Computed values

r²SCAN run on Ba2Mg2GeSi (P-6m2) finished: average Ba Bader charge = 1.22 e, average Mg Bader charge = 1.35 e, average Ge Bader charge = -2.55 e, average Si Bader charge = -2.58 e
r2SCAN+D3 run on 1T-CrTe2 (remark: the magnetic order is undecided) finished: largest local moment = 2.95 μ_B, spontaneous magnetization = 0.39 T, modulus of the electron spin polarization P(EF) = 29 %, E(lowest non-FM order) − E(FM) = 3 meV per magnetic atom; vs measured: saturation moment per atom = 0.5667 μB
r2SCAN+rVV10 run on Br1 Cl1 Ra1 (Pnma, orthorhombic) finished: average Ra Bader charge = 1.63 e, average Br Bader charge = -0.80 e, average Cl Bader charge = -0.83 e
MS0 run on Au1 Bi1 Pb1 (P3m1, trigonal) finished: density of electronic states g(E) within roughly 0.2 eV on either side of the Fermi level = 0.439 states/eV per atom, ⟨vF⟩ = 9.745 10⁵ m/s
r²SCAN run on Ge5O6 (F-43m) finished: formation energy per atom = -1.30 eV atom⁻¹
r2SCAN+rVV10 run on Ba1 Ga2 Ge1 S6(21-3) surface (P1, triclinic) (remark: from the mean of two faces 0.3 eV apart; a learned potential puts a cut that couldn't be used 0.18 J/m² lower) finished: surface EA (semi-local DFT) = 3.58 eV, surface semilocal IP = 6.66 eV
r²SCAN run on I1 O3 Tl1 (R3m, rhombohedral) finished: B/G = 1.89, vl = 2.63 km/s, vt = 1.47 km/s, average sound velocity = 1.63 km/s, ΘD = 184 K, κ_min = 0.44 W/mK
r²SCAN run on Ag2 Sr3(10-11) surface (R-3, rhombohedral), outermost layer Ag, subsurface Sr and Sr finished: workfunction = 2.71 eV